DFT results

With DFT (r2SCAN), we obtain for the (0001) facet of Ba3MnN3 (P63/m) (outermost layer Ba3MnN3, subsurface Ba3MnN3) an E_surf of 0.5 J m⁻².
Calculations on CdSeO3 (Pnma) with DFT (r2SCAN) yield an energy above the ground-state hull of 0.0 meV/atom, a cohesive energy (E_coh) of 3.54 eV per atom and a mass density of 5.84 g/cc.
Calculations on the (100) surface of Na4OI2 (I4/mmm) (6.9 Å film) with HISS yield a calculated lowest direct bandgap of 3.802 eV.
Calculations on CoCuAs (P4/nmm) with DFT (r2SCAN) yield a Co 3d projected DOS at the Fermi level (states/eV per Co atom) of 1.04, a Cu 3d projected DOS at the Fermi level (states/eV per Cu atom) of 0.16, an As 4s projected DOS at the Fermi level (states/eV per As atom) of 0.043 and an As 4p projected DOS at the Fermi level (states/eV per As atom) of 0.42.
With DFT (r2SCAN), we obtain for USnO (P4/nmm) an average Bader charge of U of 1.96 e, an average Bader charge of Sn of -0.61 e and an average Bader charge of O of -1.35 e.
Calculations on BiOF(001) with an AlInAs2(001) [zincblende (100)] overlayer with r2SCAN+rVV10 yield a separation work of 0.46 J m⁻², a closest atomic contact across the interface of 2.36 Å and an interface dipole potential of 0.76 eV.
Calculations on HfTi2Mo (P4/mmm) with DFT (r2SCAN) yield a magnetization M of 0.0 μ_B/atom.
With r2SCAN+U, we obtain for GaAlVF6 (P312) a Vzz at the F nucleus of -5.93 ×10²¹ V/m² and an electric field gradient asymmetry η at the fluorine nucleus of 0.88.
With DFT (r2SCAN), we obtain for La2Rh3IrP4 (P-4m2) a ρλ along the worst axis of 45.7 ×10⁻¹⁶ Ω m².
Calculations on AlMo4S8 (R3m) with DFT (r2SCAN) yield an effective hole mass parallel to the ab plane of 4.6 m₀ and an effective mass of holes in the c direction of 4.8 m₀.
Calculations on Ce2Pt7Si4 (Pnma) with DFT (r2SCAN) yield a volume per atom of 17 Å3/atom.
Calculations on NaNp2S3 (Immm) with hybrid DFT (HSE06) yield a calculated energy gap of 0.0 eV.
Calculations on N on S's site in Cd2ZnSe2S (Cmc21) with r2SCAN+rVV10 with HSE06 band edges (remark: further charges may be stable) yield a (0/−) CTL above the VBM of 0.28 eV and a (0/−) CTL below the CBM of 1.74 eV.
Calculations on Ca2Ag3Ga2 (C2/m) with DFT (r2SCAN) yield a magnitude of the Ga quadrupole coupling constant of 10.8 MHz and a highest nuclear quadrupole resonance frequency of gallium of 5.84 MHz.
Calculations on CsRbK2ZnAs2 (R3m) with PET-OMat-S (machine-learned potential) yield a lowest optical phonon frequency at Γ (imaginary shown as negative) of 28.43 1/cm.
With DFT (r2SCAN), we obtain for BaMg8Zn4 (I4/mmm) a R(450 nm) of 77 %, a R(550 nm) of 79 %, a R(633 nm) of 80 % and a R(650 nm) of 80 %.
With DFT (r2SCAN), we obtain for Pr12Pt7In (I4/mcm) a density of states at the Fermi energy including spin-orbit interaction of 0.65 per eV per atom.
With DFT (r2SCAN), we obtain for TiWB2 (Pmc21) (remark: metallic, and in good metals electrons carry most of the heat) a ratio of bulk modulus to shear modulus of 1.24, a longitudinal sound velocity of 7.72 km s⁻¹, a S-wave velocity VS of 4.81 km s⁻¹, an average sound speed v_avg of 5.30 km s⁻¹, a Debye temperature TD of 727 K and a κ_min of 2.0 W/(m·K).
With r2SCAN+rVV10, we obtain for a nanosheet of MgSnAt4 a calculated maximum bandgap in the neighbourhood of the Fermi energy of 2.065 eV and a calculated E_LUMO − E_HOMO of 2.065 eV.
Calculations on amorphous Ge49Se51 (at.%) with r2SCAN with HSE06's shift (remark: a learned potential made the glass) yield an index of refraction at 1550 nm of 3.474.
Calculations on PdCu3Ga8 (Pm-3m) with DFT (r2SCAN) yield an Im ε_inter at ħω = 3 eV of 11 and an Im ε_inter at ħω = 5 eV of 4.1.
Calculations on Ba5(BO3)3Br (C2221) with DFT (r2SCAN) yield an ion-clamped dielectric constant (r²SCAN) of 3.16.
Calculations on Mg3Pt7 (C2/m) with DFT (r2SCAN) yield a plasma energy of 3.76 eV, a root-mean-square Fermi velocity of 3.66 ×10⁵ m/s, a product of resistivity and mean free path of 14.7 ×10⁻¹⁶ Ω m², a lowest free-carrier plasma energy of 3.04 eV, a plasma frequency along the direction where it is highest of 4.14 eV and a ρλ along the most favorable axis of 12.0 ×10⁻¹⁶ Ω m².
With r2SCAN+rVV10, we obtain for C10H9F2N3O (P-1) a conduction-band effective mass at 8° from the a axis of 2.8 m₀, a conduction-band effective mass at 12° from [01−1] of 6.6 m₀ and a conduction-band effective mass at 10° from [011] of 41 m₀.
Calculations on RhAsS (Pca21) with DFT (r2SCAN) yield a maximum phonon wavenumber of 391 1/cm, a ⟨ωph⟩ of 250 1/cm, a Debye temperature θD from the average phonon frequency of 479 K, a maximum phonon gap of 23 1/cm, a zero-point energy (ZPE) of 46.4 meV/atom and a constant-volume specific heat (Cv, 298 K) of 0.313 J/g·K.
Calculations on LaMg2 (P63/mmc) with DFT (r2SCAN) yield an ωp (E ∥ a) of 2.6 eV and a plasma energy along the c axis of 2.2 eV.
Calculations on AgPd (P4/nmm) (2 + 2 superlattice) with DFT (PBEsol) yield a volume per atom of 16 Å3/atom.
With r2SCAN+U+rVV10 shifted to the HSE06 gap, we obtain for MnFeBr4 (C2/m) an index of refraction at 589 nm for light polarized perpendicular to the ab-plane of 1.98, a real part of the refractive index for E ∥ a at 589 nm of 2.03 and an index of refraction for b-polarized light (589 nm) of 2.05.
With DFT (PBEsol), we obtain for CaZnCdSeO6 (R3) an electron effective mass m* of 0.30 m₀.
Calculations on H3PO3 (Pna21) with r2SCAN+rVV10 shifted to the HSE06 gap yield a real part of the refractive index for E ∥ a at 589 nm of 1.54, an index of refraction for b-polarized light (589 nm) of 1.56 and a real part of the refractive index for E ∥ c at 589 nm of 1.53.
With hybrid DFT (HSE06), we obtain for In3AlP4 (R-3m) (+1.5% strain applied along the [0001] axis) a calculated energy gap of 0.0 eV. In the lab, In3AlP4 (alloy, P63mc) shows a band gap of 2.05 eV (nanostructure, 300 K, cathodoluminescence).
With r2SCAN+rVV10, we obtain for Ba2SnAs2 (P21/c) a B0 of 36 GPa.